DFT results

La2CoGaO6 [R-3] by r²SCAN+U -> volume 11.4 Å3/atom
ZrTiSi₂ [Pmn2₁, #31], -3% biaxial strain in the (001) plane by PET-OMAD-S (machine-learned potential) -> volume 15.2 Å3/atom
ScAg₂Al [Fm3̄m, #225] by LDA -> volume 16.7 Å3/atom; vs measured: volume 17.68 Å³/atom (diffraction)
zinc telluride [R3m, #160] by LDA -> volume 27.3 Å3/atom; vs measured: ZnTe (F-43m): volume 28.22 Å³/atom (diffraction)